Simulation summary

## ZrTeSe (P3m1)
r2SCAN+rVV10 results
exfoliation energy per unit area: 19.5 meV/Å^2
layer exfoliation energy (ΔE$_{exf}$): 85 meV/atom
vacuum level shift ΔE$_{vac}$ across the layer: 0.04 eV

## MnBeNaF$_5$ (C2/c)
r2SCAN+U results
mass per unit volume: 3.09 g/cm3
energy relative to competing phases: 6 meV/atom

## C15 Pt$_2$La
r2SCAN results
near-Fermi-level density of states (DOS, window half-width ≈ 0.4 eV): 0.475 states/eV per atom

## Mg3Hg3Se4Te2 (P3m1)
PET-OMAD-S+D3(BJ) (machine-learned potential) results
lowest Γ-point phonon frequency excluding acoustic modes (imaginary reported as negative): 11.33 cm⁻¹

## ReRu2 (P63/mmc)
PET-OMat-S (machine-learned potential) results
modulus of rigidity (Hill average): 168.5 GPa
aggregate Young's modulus Y (VRH): 427.2 GPa
elastic stiffness constant C$_{11}$: 525.2 GPa
elastic stiffness constant C$_{12}$: 217.3 GPa
elastic stiffness constant C$_{13}$: 169.4 GPa
elastic stiffness constant C$_{33}$: 594.3 GPa

## NiYGe (Pnma)
r2SCAN results
ρ (I ∥ a) at 300 K: 52 uOhm cm
resistivity ρ$_b$ at T = 300 K: 27 uOhm cm
electrical resistivity along the c axis at 300 K: 46 uOhm cm

## MgTiMo(PO4)3 (R3c)
r2SCAN+U results
fully spin-polarised energy range at the top of the valence band: 1.89 eV
fully spin-polarised energy range at the bottom of the conduction band: 0.05 eV

## AgMoO$_6$P (P2$_1$/c), H interstitial (H$_\text{i}$)
DD-RSH-CAM results
remark: further charges may be stable
E(+1/0) - E$_{VBM}$: 2.73 eV
E$_{CBM}$ - E(+1/0): 2.10 eV

## Ti3GeO8 (C222), F on O's site, site 8l at 0.25 0.46 0.75, in the growth that favours it most
r2SCAN with HSE06 band edges results
remark: further charges may be stable
defect formation energy of the +1 charge state for E$_F$ at the valence band edge: -3.03 eV

## InNb$_8$ (I4/mmm), (100) face, 14.7 Å thick film
PET-OMAD-S (machine-learned potential) results
surface energy γ: 2.49 J/m^2

## YCa$_3$As$_3$ (P2$_1$3)
r2SCAN results
hull distance: 4 meV/atom
cohesive energy per atom: 4.21 eV per atom
mass per unit volume: 4.13 g/cm3

## RuNa$_2$Cl$_6$ (P2$_1$/c)
HSE06 results
calculated energy gap: 1.92 eV

## Zn$_4$MgO$_5$ (P3m1), vacant O site (Va$_\text{O}$), 1b site (1/3, 2/3, 0.82)
r2SCAN with HSE06 band edges results
remark: further charges may be stable
E$_{ZPL}$ (electron capture, initial charge +1): 1.41 eV
reorganization energy for electron capture by the q = +1 defect: 1.01 eV
mean phonon energy of the q → q − 1 electron-capture transition with q = +1: 35 meV
lower bound on the HR factor for electron capture at charge +1: 28.5
classical energy barrier to non-radiative electron capture by the defect in charge state +1: 0.04 eV

## NbKS$_2$ (P6$_3$/mmc)
r2SCAN results
electronic dielectric constant: 10.2
lattice contribution to the permittivity ε$_{latt}$: 1.40
index of refraction: 3.20
optical anisotropy Δn: 1.277
R (below E$_g$): 0.274
α$_e$: 14.5 Å³ per formula unit

## PbBr$_3$ (C2/m)
r2SCAN+SOC results
VB spin splitting: 0.00 meV
valence-band linear Rashba/Dresselhaus spin-splitting coefficient: 0.00 eV Å
magnitude of the conduction-band spin splitting: 0.00 meV
conduction-band spin-splitting constant α: 0.00 eV Å

## ZnNd (Pm$\bar{3}$m)
r2SCAN results
atomic volume: 24.7 Å³/atom
experiment: volume = 24.45 Å³/atom (diffraction)

## half-Heusler BiPdSc, valence-band holes
r2SCAN+SOC results
remark: The undoped crystal's own electrons and holes change the coefficient by 10 μV/K or more up to 10¹⁹ per cm³ at 300 K, up to 10²⁰ at 600 K and up to 10²⁰ at 900 K, and the second set's often at heavier doping and lower temperature too. Those values hang on the gap, and on giving electrons and holes the same relaxation time. HSE06 gives these bands a gap of 0.24 eV
thermopower at 300 K for a doping level of 1e+18 cm⁻³: 162 μV K⁻¹
thermopower at 300 K for a doping level of 1e+19 cm⁻³: 246 μV K⁻¹
thermopower at 300 K for a doping level of 1e+20 cm⁻³: 99 μV K⁻¹
thermopower at 300 K for a doping level of 1e+21 cm⁻³: 26 μV K⁻¹

## AlLaCaO$_4$ (I4mm)
HSE06 results
calculated direct gap E$_g$^dir: 4.93 eV

## amorphous Hf$_{0.61}$Zr$_{0.21}$La$_{0.18}$O$_{1.91}$
r2SCAN+rVV10 results
remark: a learned potential made the glass
average Born effective charge of Hf: 4.94 e
average Born effective charge of La: 4.29 e
average Born effective charge of O: -2.54 e
average Born effective charge of Zr: 5.07 e

## orthorhombic NiTa$_2$Se$_5$
r2SCAN+SOC results
remark: The undoped crystal's own electrons and holes change the coefficient by 10 μV/K or more up to 10²⁰ per cm³ at 300 K, up to 10²¹ at 600 K and up to 10²¹ at 900 K, and the second set's often at heavier doping and lower temperature too. Those values, of which some even have their sign reversed, hang on the overlap, and on giving electrons and holes the same relaxation time. r2SCAN can close a real gap
intrinsic electrical conductivity in the c direction divided by the relaxation time at 300 K: 5.5 ×10¹⁸ per Ω m s
intrinsic electrical conductivity in the c direction divided by the relaxation time at 600 K: 7.0 ×10¹⁸ per Ω m s
intrinsic electrical conductivity in the c direction divided by the relaxation time at 900 K: 8.2 ×10¹⁸ per Ω m s

## Al$_3$Ge$_{10}$P$_3$ (Pmm2), (100) face
r2SCAN+rVV10 results
surface energy γ: 1.43 J/m^2

## KPbPSe4 (P21/m)
r2SCAN+rVV10 results
potassium electric field gradient (V$_{zz}$): 0.92 ×10²¹ V/m²
asymmetry parameter η of the K EFG tensor: 0.92
magnitude of C$_Q$(K): 1.34 MHz
highest nuclear quadrupole resonance frequency of potassium: 0.760 MHz
lead electric field gradient (V$_{zz}$): 15.8 ×10²¹ V/m²
asymmetry parameter η of the Pb EFG tensor: 0.43

## LiN$_3$ (C2/m)
revPBE+D3 results
shear modulus (isotropic average): 14.9 GPa
tensile modulus (isotropic): 39.9 GPa
Poisson's ratio (polycrystalline average): 0.336
elastic stiffness constant C$_{11}$: 67.0 GPa
elastic stiffness constant C$_{12}$: 19.6 GPa
elastic stiffness constant C$_{13}$: 17.7 GPa

## Ga$_3$Ni$_5$Ba (Cmcm)
r2SCAN results
imaginary part of the interband dielectric function at 3 eV: 9.1
imaginary part of the interband dielectric function at 5 eV: 5.6

## largely disordered ScZn/a-ZrO$_2$ gate stack, with 2 O/nm² at the interface
r2SCAN with HSE06 band edges results
remark: a learned potential made the glass; doubtful
Schottky barrier to the valence band: 4.398 eV

## Cd$_3$(CO$_3$)(SeO$_3$)(OH)$_2$ (Pnma)
r2SCAN+rVV10 results
electron effective mass along c: 0.70 m_0
electron effective mass along the b axis: 0.72 m_0
electron effective mass along a: 1.7 m_0

## Ga$_3$Nb$_4$Hf$_2$C$_3$ (C2/c)
r2SCAN results
4p orbital population per Ga atom (occupied states): 2.2
barycentre of the filled part of the Ga 4p band referenced to the Fermi energy: -2.90 eV
2p orbital population per C atom (occupied states): 3.2
barycentre of the filled part of the C 2p band referenced to the Fermi energy: -4.44 eV

## CuV$_2$P$_4$O$_{14}$ (P2$_1$/c)
HSE06 results
calculated energy gap: 2.55 eV

## C$_{28}$H$_{40}$NiO$_2$P$_2$ (P$\bar{1}$)
r2SCAN+rVV10 shifted to the HSE06 gap results
n$_∞$: 1.72
electronic dielectric constant: 2.96
RI at 589 nm: 1.76
zero-frequency electronic birefringence Δn(0): 0.233
Δn at 589 nm: 0.265
Abbe number: 25

## Co$_3$FeZr$_4$ (I4/mmm)
r2SCAN results
stiffness matrix element C$_{11}$: 217 GPa
stiffness matrix element C$_{12}$: 96.9 GPa
stiffness matrix element C$_{13}$: 79.3 GPa
stiffness matrix element C$_{33}$: 234 GPa
stiffness matrix element C$_{44}$: 59.9 GPa
stiffness matrix element C$_{66}$: 78.0 GPa

## BaCaVO(PO4)2 (P21/c)
r2SCAN+U results
shear modulus of elasticity: 40 GPa
modulus of elasticity in tension: 103 GPa

## Zr$_3$C$_2$ (P$\bar{3}$m1), (11$\bar{2}$0) in-plane biaxial strain of +1.5%, no out-of-plane cell relaxation
r2SCAN results
lowest Γ-point phonon frequency excluding acoustic modes (imaginary reported as negative): 114.2 cm⁻¹